Calculated properties

We ran r2SCAN0 on monoclinic aluminum orthoborate in C2/c and found that its volume is 7.3 Å³ per atom. As measured, AlBO3 (R-3c) has a volume of 7.91 Å³/atom (diffraction). When trigonal WMo2 in P-3m1 is calculated with r²SCAN, the volume is 15.7 Å³ per atom. When ScTaS4 in C2 is calculated with r²SCAN, the volume is 22.5 Å³ per atom. When trigonal MgZnSSe in P3m1 (-1% biaxial strain in the (0001) plane) is calculated with LDA, the volume is 21.5 Å³ per atom. When RbSb4F13 in I4/m is calculated with HSE06+D3, the volume is 16.5 Å³ per atom. Measurements on it find a volume of 16.92 Å³/atom (diffraction). When trigonal ThBe2C2 in P-3m1 is calculated with HSE06+D3, the volume is 11.5 Å³ per atom. When rhombohedral NaNCO in R3m is calculated with SCAN, the volume is 13.5 Å³ per atom. Experiment gives NaNCO (R3m) a volume of 13.93 Å³/atom (diffraction). When chalcopyrite silver aluminium selenide in I-42d is calculated with r2SCAN+rVV10, the volume is 24.3 Å³ per atom. Measurements on it find a volume of 23.83 Å³/atom (diffraction). When rock-salt RbI in Fm-3m (at 2 GPa) is calculated with GGA-PBEsol, the volume is 42.7 Å³ per atom. Experimentally, RbI (Fm-3m) at ambient pressure has a volume of 49.21 Å³/atom (diffraction). When tetragonal Rb2Ac2Bi2O in I4/mmm is calculated with r2SCAN+rVV10, the volume is 37.8 Å³ per atom. When RbCoO2 in Cmcm is calculated with r2SCAN+rVV10, the volume is 18.9 Å³ per atom. We ran r²SCAN on YbSnAs in P4/nmm and found that its volume is 25.9 Å³ per atom. We ran r2SCAN+rVV10 on Ra5Ba3Te8I8 in Cm and found that its volume is 41.0 Å³ per atom. When orthorhombic thallium(I) fluoride in Pmmn is calculated with r2SCAN+rVV10, the volume is 21.4 Å³ per atom. Experimentally, TlF (Pma2) has a volume of 21.63 Å³/atom (diffraction). We ran r²SCAN on Ta2Nb6Os7B2 in Cmmm and found that its volume is 14.8 Å³ per atom. We ran r²SCAN on hexagonal KCoO3 in P63/mmc and found that its volume is 13.4 Å³ per atom.